Calculations on tetragonal Ba₂SiAs₄ (I-42d) with DFT-HSE06 yield a calculated minimum vertical gap between the valence and conduction bands of 1.30 eV.
With HSE06 fit to orders, Monte Carlo, we obtain for trigonal SrMn₂As₂ (P-3m1) (remark: classical, and 356 K with the quantum factor) a Néel temperature T_N from a fit to HSE06 energies of magnetic orderings of 254 K. As measured, it has a Néel temperature of 120 K (by heat capacity, on a single crystal).
Calculations on YP3O9 (Cc) with DFT-r2SCAN yield a Pugh's ductility index (B/G) of 1.29, a speed of sound (longitudinal) of 5.04 km/s, a transverse elastic wave velocity v_t of 3.11 km/s, an average sound velocity of 3.43 km/s, a Debye temperature (Θ_D) of 417 K and a lower limit of lattice thermal conductivity of 1.0 W/m·K.
With DFT-r2SCAN, we obtain for EuCuSb (P63/mmc) a Re ε_r at 633 nm wavelength of 20 and an ε″(633 nm) of 14.
Calculations on the Hᵢ defect in rhombohedral Tb₇RhI₁₂ (R-3) with DD-RSH-CAM (remark: 4f levels left out) yield a (1+/0) CTL above the VBM of 0.14 eV and a (1+/0) CTL below the CBM of 0.31 eV.
Calculations on triclinic Ti₂Co₃NiSiGe₃ (P1) (uniaxial strain ∥ [100]: +2%) with DFT-r2SCAN yield a V/N of 13.6 Å^3/atom.
With r²SCAN+rVV10, we obtain for rhombohedral Gd₄IrTe₃ (R-3m) a max. atomic moment of 7.13 Bohr magnetons, a saturation magnetization of 0.00 T, an absolute value of the spin polarization at E_F of 0.00 % and an energy by which FM order is favored over the best competing order of -20 meV per magnetic atom.
Calculations on CrSb2 (Pnnm) with DFT-r2SCAN yield an absorption cross section per unit volume of a small sphere in water from 400 to 700 nm of 9.3 μm²/μm³ and an absorption cross section per unit volume of a small sphere in water from 700 to 1350 nm of 2.6 μm²/μm³.
Calculations on cubic LaRh₄In (F-43m) with DFT-r2SCAN yield an electric field gradient V_zz at La of 0.00 ×10²¹ V/m², an electric field gradient V_zz at Rh of -1.10 ×10²¹ V/m², an EFG asymmetry parameter η at the Rh site of 0.00 and an electric field gradient V_zz at In of 0.00 ×10²¹ V/m².
Calculations on CB electrons in tetragonal Ag₂HgSiS₄ (I-42m) with r²SCAN + spin-orbit coupling (remark: The undoped crystal's own electrons and holes change the coefficient by 10 μV/K or more up to 10¹⁸ per cm³ at 900 K, and the second set's often at heavier doping and lower temperature too. Those values hang on the gap, and on giving electrons and holes the same relaxation time. r2SCAN usually makes a gap too narrow. HSE06 gives these bands a gap of 1.53 eV) yield a maximum S²σ/τ at 300 K for abs(S) ≥ 100 μV/K of 1.8 ×10¹⁰ W/(m K² s), a maximum S²σ/τ at 600 K for abs(S) ≥ 100 μV/K of 5.0 ×10¹⁰ W/(m K² s) and a maximum S²σ/τ at 900 K for abs(S) ≥ 100 μV/K of 18 ×10¹⁰ W/(m K² s).
With r²SCAN+U, we obtain for rhombohedral GaMoF₆ (R-3) a Ga RMS displacement per axis at 0 K of 0.037 angstrom, a Mo RMS displacement per axis at 0 K of 0.034 angstrom and a F RMS displacement per axis at 0 K of 0.062 angstrom.
Calculations on orthorhombic Cr₂MnC (Cmcm) with DFT-r2SCAN yield a d(log moment)/d(log volume) of 3.16 and a bulk modulus of 145 GPa.
With DFT-r2SCAN, we obtain for Ba6PdAg5 (Cmmm) a bulk resistivity times mean free path along the axis where the product is largest of 17.5 ×10⁻¹⁶ Ω m².
With r²SCAN with HSE06 band edges, we obtain for the Li_Zn defect in monoclinic Mg₅ZnO₆ (C2/m) (optimal growth conditions for forming the defect) (remark: further charges may be stable) a formation energy for E_F in the middle of the band gap of -0.81 eV.
With DFT-r2SCAN, we obtain for ScCu4 (I4/m) a V/N of 13.2 Å^3/atom.
With DFT-r2SCAN, we obtain for tetragonal CaHfNi₂Sb₂ (P-4m2) a V/N of 19.9 Å^3/atom.
With DFT-r2SCAN, we obtain for orthorhombic VIr (Cmcm) a V–V nearest-neighbor distance of 2.47 angstrom and a closest V–Ir contact distance of 2.54 angstrom.
With DFT-HSE06, we obtain for stannite-type CuZn₂InSe₄ a calculated minimum vertical gap between the valence and conduction bands of 1.44 eV, a ρ of 5.40 g cm⁻³ and a decomposition energy ΔE_d (compound minus competing phases) of 4 meV per atom.
Calculations on free holes in orthorhombic Ca₄BiNTe (Cmcm) with HSE06 + spin-orbit coupling yield a maximum PF/τ at 300 K of 2.8 ×10¹⁰ W/(m K² s), a maximum PF/τ at 600 K of 9.2 ×10¹⁰ W/(m K² s) and a maximum PF/τ at 900 K of 17 ×10¹⁰ W/(m K² s).
Calculations on free holes in orthorhombic germanium diselenide (GeSe₂) (Fdd2) with HSE06 + spin-orbit coupling yield a thermopower at 900 K for a doping level of 1e+18 cm⁻³ of 806 uV/K, a thermopower at 900 K for a doping level of 1e+19 cm⁻³ of 608 uV/K, a thermopower at 900 K for a doping level of 1e+20 cm⁻³ of 410 uV/K and a thermopower at 900 K for a doping level of 1e+21 cm⁻³ of 215 uV/K.
Calculations on NaMoSi2O6 (C2/c) with r²SCAN+U yield an electric field gradient V_zz at Na of 1.28 ×10²¹ V/m², an EFG asymmetry parameter η at the Na site of 0.22, an absolute value of eQV_zz/h at the sodium nucleus of 3.21 MHz, a highest-frequency Na NQR line of 1.62 MHz, an electric field gradient V_zz at Mo of -14.5 ×10²¹ V/m² and an EFG asymmetry parameter η at the Mo site of 0.01.
With DFT-r2SCAN, we obtain for monoclinic ordered CsK₁.₅Na₀.₅H₂F (C2) (+1.5% (001) biaxial strain, out-of-plane dimension fixed) (remark: without LO-TO splitting) a highest phonon wavenumber at q = 0 (without LO–TO splitting) of 866 cm^-1.
Calculations on monoclinic Rb₂UBr₆ (P2₁/c) with r²SCAN+U yield an average Bader volume of Rb of 29.9 Å³, an average Bader volume of U of 20.0 Å³ and an average Bader volume of Br of 43.5 Å³.
With DFT-r2SCAN, we obtain for WGe2 on Ge(111) a specific interfacial energy of 1.18 J/m^2.